Computed values

r2SCAN predicts that PtGaTaO6 (#102) has an energy above hull (E_hull) of 27 meV atom⁻¹, an atomisation energy per atom of 5.70 eV per atom, a density ρ of 9.19 g/cm³ and a formation energy with SOC of -1.983 eV per atom. r²SCAN+rVV10 predicts that RbTmSnI6 (#149) has an effective mass of conduction electrons within the a–b plane of 1.7 mₑ and a m_e* along c of 2.6 mₑ. r²SCAN + spin-orbit coupling gives Ag3AsS4 (#218) (remark: The undoped crystal's own electrons and holes change the coefficient by 10 μV/K or more up to 10¹⁸ per cm³ at 600 K and up to 10¹⁹ at 900 K, and the second set's often at heavier doping and lower temperature too. Those values, of which some even have their sign reversed, hang on the gap, and on giving electrons and holes the same relaxation time. r2SCAN usually makes a gap too narrow. HSE06 gives these bands a gap of 1.38 eV) a 600 K thermoelectric power (TEP) without doping of -334 μV K⁻¹ and a 900 K thermoelectric power (TEP) without doping of -220 μV K⁻¹. r²SCAN + spin-orbit coupling predicts that GaTe (R-3m) (remark: The undoped crystal's own electrons and holes change the coefficient by 10 μV/K or more up to 10¹⁸ per cm³ at 600 K and up to 10¹⁹ at 900 K, and the second set's often at heavier doping and lower temperature too. Those values, of which some even have their sign reversed, hang on the gap, and on giving electrons and holes the same relaxation time. r2SCAN usually makes a gap too narrow. HSE06 gives these bands a gap of 0.69 eV) has an undoped conductivity σ along lattice vector a divided by scattering time τ at 300 K of 0.0011 ×10¹⁸ per Ω m s, an undoped conductivity σ along lattice vector a divided by scattering time τ at 600 K of 0.10 ×10¹⁸ per Ω m s, an undoped conductivity σ along lattice vector a divided by scattering time τ at 900 K of 0.59 ×10¹⁸ per Ω m s, a σ_c/τ (undoped, 300 K) of 0.0026 ×10¹⁸ per Ω m s, a σ_c/τ (undoped, 600 K) of 0.21 ×10¹⁸ per Ω m s and a σ_c/τ (undoped, 900 K) of 1.1 ×10¹⁸ per Ω m s. r²SCAN+rVV10 predicts that the (001) surface plane of ZnIn2Se4 (#82) (top layer half a layer of In, then 2 Se) has a mean specific surface energy of 0.85 J/m², an occupied surface-state energy relative to the VBM of 0.46 eV and a mean tensile surface stress averaged over in-plane directions of 0.4 N/m. r²SCAN with HSE06 band edges predicts that RhO2 on top of H-terminated diamond(111) (remark: this method failed its lab check) has a Φ_Bn of 4.76 eV and a Φ_Bp of 0.53 eV. r2SCAN predicts that CaNiZnGe2 (#119) has an absorption cross section per particle volume (C_abs/V) for a small sphere immersed in water, 400 to 700 nm of 13 μm²/μm³ and an absorption cross section per particle volume (C_abs/V) for a small sphere immersed in water, 700 to 1350 nm of 11 μm²/μm³. r²SCAN+U predicts that CdNi2TeO6 (#146) has a 4d orbital population per Cd atom (occupied states) of 9.9, a barycentre of the filled part of the Cd 4d band referenced to the valence band edge E_v of -6.52 eV, a 3d orbital population per Ni atom (occupied states) of 8.2, a barycentre of the filled part of the Ni 3d band referenced to the valence band edge E_v of -2.56 eV, a 5s orbital population per Te atom (occupied states) of 0.7 and a barycentre of the filled part of the Te 5s band referenced to the valence band edge E_v of -9.91 eV. r2SCAN predicts that ScTaPd14 (#123) has a ⟨V_Bader⟩(Sc) of 9.5 Å3, a ⟨V_Bader⟩(Ta) of 12.7 Å3 and a ⟨V_Bader⟩(Pd) of 15.8 Å3. r2SCAN predicts that La2PtAl3 (R-3m) (remark: metallic, and in good metals electrons carry most of the heat) has an electronic heat conductivity λ_e at 300 K by the Wiedemann–Franz–Lorenz law of 23 W/(m K), a B/G ratio of 1.98, a longitudinal wave speed c_L of 4.51 km s⁻¹, a shear-wave speed c_s of 2.48 km s⁻¹, a Debye velocity of 2.76 km s⁻¹, a Debye temperature T_D of 297 K and a minimum lattice thermal conductivity of 0.69 W/(m K). r²SCAN+D4 gives TmAu3 (#59) a lattice parameter a of 4.949 Å, a lattice parameter b of 6.037 Å and a lattice parameter c of 5.072 Å. In the lab, it shows a = 5.068, b = 6.03, c = 4.93 Å (diffraction, on the paper's own axes). r²SCAN+rVV10 gives Rh(001) on Al2O3(11−20) (corundum structure) (remark: this method failed a lab check: a work of adhesion's change between two substrates) a work of separation of 1.67 J/m², a work of adhesion W_ad (at most 2γ_metal) of 1.67 J/m² and a Young–Dupré contact angle of 117 °. r2SCAN predicts that HfNiCuAl (P-3m1) has an average Bader charge of Hf of 1.63 e, an average Bader charge of Ni of -1.69 e, an average Bader charge of Cu of -1.44 e and an average Bader charge of Al of 1.50 e. PBE0-1/3 predicts that C2N2O2Se (Pnma) (at 1 GPa) has a computed E_g (direct) of 4.501 eV. r²SCAN+U gives Rb3PuBr7 (Cm) an energy above hull (E_hull) of 52 meV atom⁻¹ and a density ρ of 3.93 g/cm³. PET-OMat-S (machine-learned potential) gives Co6Ni2AgAl6 (#69) a ΔH_f of -0.3 eV per atom.